Calculated properties

- SrTiSb2O8 [C2/c, No. 15]: DFT (PBEsol) volume 15.1 Å3/atom
- Y2ScCu2 [P4/mbm, No. 127]: r2SCAN meta-GGA volume 22.2 Å3/atom
- Sc3Bi2Te [C2/m]: r2SCAN+rVV10 volume 26.2 Å3/atom
- Ba2Ca2Zn2AsPBi2 [Cm, No. 8], at 6 gigapascals: DFT (PBEsol) volume 25.5 Å3/atom
- WSTe [R3m, No. 160], (0001) plane strained biaxially by +2%: BEEF-vdW volume 23.9 Å3/atom
- HgAt2O6 [P21, No. 4]: r2SCAN meta-GGA volume 15.3 Å3/atom
- SrAg4Sb2 [R-3m]: rev-vdW-DF2 volume 23.1 Å3/atom [experiment: volume = 23.19 Å³/atom (295 K, diffraction)]
- NiAlAsSe [P3m1, No. 156]: r2SCAN+rVV10 volume 18.7 Å3/atom
- BeCu2SnTe4 [I-42m]: optB86b-vdW volume 27.1 Å3/atom
- Ga2Al4N5As [Cm, No. 8]: SOGGA11 volume 12.3 Å3/atom
- TiWRu2 [Cmcm]: PET-OMat-S (machine-learned potential) volume 14.9 Å3/atom
- EuGdAlO4 [I4mm, No. 107]: r2SCAN meta-GGA volume 11.9 Å3/atom
- Li2SiS2Se [Imm2]: r2SCAN meta-GGA volume 20.4 Å3/atom
- Er2Au [Pnma, No. 62]: r2SCAN meta-GGA volume 25.1 Å3/atom
- Nb2V2PdIn [Cmmm], 1 + 1 superlattice: PET-OMAD-S (machine-learned potential) volume 16.0 Å3/atom
- Mn2FeAl [P4/mmm]: DFT (PBEsol) volume 11.6 Å3/atom